Reported measurements

formula	conventional cell volume (experimental) [Å³]
WBe12 (ThMn12 type, I4/mmm, 26 atoms per cell, X-ray diffraction)	220
YbB2Ru3 (P6/mmm, 6 atoms per cell, diffraction)	77
Ca (γ, bcc, Im-3m, 2 atoms per cell, 773 K)	90
Cr (bcc, Im-3m, 2 atoms per cell, 298 K)	24
Pd3Pb (Cu3Au type, Pm-3m, Z = 1, alloy in Pd3Pb + Pd3Pb2 two-phase field, X-ray diffraction)	65
YSb (Fm-3m, 8 atoms per cell, diffraction)	234